At the B3PW91 level, SnSi7 (space group Cm) shows a calculated bandgap energy of 1.30 eV.
At the HSE06 level, ZrMn2 (space group I4/mmm) shows a calculated bandgap energy of 0.00 eV.
According to r2SCAN, Hf2VIn (space group P4/mmm) (+1% biaxial strain in the (001) plane) has a calculated bandgap energy of 0.00 eV.
According to HSE06, IrRhP4 (space group Pc) has a calculated bandgap energy of 1.09 eV.
At the HSE06 level, BaSnOTe (space group Pnma) shows a calculated bandgap energy of 1.53 eV.
At the DD-RSH-CAM level, hexagonal GaP (ε_[11-20] = +1.6%, uniaxial) shows a calculated bandgap energy of 1.98 eV. When GaP (P63mc) is measured, the band gap is 2.19 eV (nanostructure, film, 10 K, photoluminescence excitation).
At the HSE06 level, Li2PuAlH8 (space group P-1) shows a calculated bandgap energy of 0.61 eV.
At the r2SCAN level, ordered Mg0.25Cd0.75Ag (space group Im-3m) shows a calculated bandgap energy of 0.00 eV.